Q: What does HSE06 give for RbTlAgF₆ (C2)?
A: The largest sphere-integrated Ag moment magnitude is 0.63 μB.

Q: What does HSE06 give for Rb₆Mn₃Br₁₄ (P3)?
A: The largest sphere-integrated Mn moment magnitude is 4.41 μB.

Task: estimate the HSE06 result for La₂Co₂O₅ (Pnma).
Answer: largest sphere-integrated Co moment magnitude 2.54 μB

Q: What does HSE06 give for Ag₄HgCl₈ (P-1)?
A: The largest sphere-integrated Ag moment magnitude is 0.41 μB and the largest sphere-integrated Cl moment magnitude is 0.25 μB.

Q: What does HSE06 give for Mn₆O₇F₅ (P1)?
A: The largest sphere-integrated Mn moment magnitude is 3.36 μB.

Task: estimate the HSE06 result for AgCdF₆ (P-1).
Answer: largest sphere-integrated Ag moment magnitude 0.40 μB and largest sphere-integrated F moment magnitude 0.22 μB

Q: What does HSE06 give for MnPdO4 (P21/c)?
A: The largest sphere-integrated Mn moment magnitude is 2.59 μB.

Task: estimate the HSE06 result for Na₃InCr₂O₆ (C2/m).
Answer: largest sphere-integrated Cr moment magnitude 2.52 μB

Task: estimate the HSE06 result for Ca₃Fe₇Si₆O₂₄ (P1).
Answer: largest sphere-integrated Fe moment magnitude 4.09 μB and largest sphere-integrated O moment magnitude 0.12 μB

Q: What does HSE06 give for Sr₃CoIrO₆ (C2/c)?
A: The largest sphere-integrated Co moment magnitude is 2.63 μB and the largest sphere-integrated Ir moment magnitude is 0.51 μB.
In experiments on Sr3CoIrO6 (R-3c), the ordered moment is 3.6 μB (for Co, 4 K, neutron powder diffraction) and the ordered moment is 0.6 μB (for Ir, 4 K, neutron powder diffraction).

Task: estimate the HSE06 result for Ni2PdNpO8 (Cmmm).
Answer: largest sphere-integrated Ni moment magnitude 1.81 μB, largest sphere-integrated Np moment magnitude 1.06 μB, largest sphere-integrated O moment magnitude 0.75 μB and largest sphere-integrated Pd moment magnitude 0.13 μB

Task: estimate the HSE06 result for jarosite (KFe₃(SO₄)₂(OH)₆).
Answer: largest sphere-integrated Fe moment magnitude 4.09 μB

Task: estimate the HSE06 result for CuFe₂(PO₄)₃ (R-3c).
Answer: largest sphere-integrated Fe moment magnitude 4.00 μB and largest sphere-integrated Cu moment magnitude 1.03 μB

Task: estimate the HSE06 result for NiP2O6 (C2/c).
Answer: largest sphere-integrated Ni moment magnitude 1.76 μB

Q: What does HSE06 give for RbPuTiBr₆ (Cc)?
A: The largest sphere-integrated Pu moment magnitude is 4.82 μB and the largest sphere-integrated Ti moment magnitude is 1.62 μB.

Task: estimate the HSE06 result for CaZnVF₆ (P-31c).
Answer: largest sphere-integrated V moment magnitude 2.29 μB

Q: What does HSE06 give for PbNiCr₂O₈ (P-3m1)?
A: The largest sphere-integrated Ni moment magnitude is 1.71 μB.

Task: estimate the HSE06 result for Tl2CuCo3F12 (P1).
Answer: largest sphere-integrated Co moment magnitude 3.17 μB, largest sphere-integrated Cu moment magnitude 0.82 μB and largest sphere-integrated F moment magnitude 0.15 μB

Q: What does HSE06 give for Cs₂TlMoBr₆ (Fm-3m)?
A: The largest sphere-integrated Mo moment magnitude is 2.25 μB.

Task: estimate the HSE06 result for Nb₄WSe₁₀ (R3m).
Answer: largest sphere-integrated Nb moment magnitude 0.60 μB

Task: estimate the HSE06 result for iron(III) niobate (FeNbO₄) (Pnc2).
Answer: largest sphere-integrated Fe moment magnitude 4.04 μB

Q: What does HSE06 give for KAlVBr₆ (P-31c)?
A: The largest sphere-integrated V moment magnitude is 2.57 μB.

Task: estimate the HSE06 result for Rb₂IrCl₆ (Fm-3m).
Answer: largest sphere-integrated Ir moment magnitude 0.62 μB

Q: What does HSE06 give for ZnUSbO₆ (P-31c)?
A: The largest sphere-integrated U moment magnitude is 0.91 μB.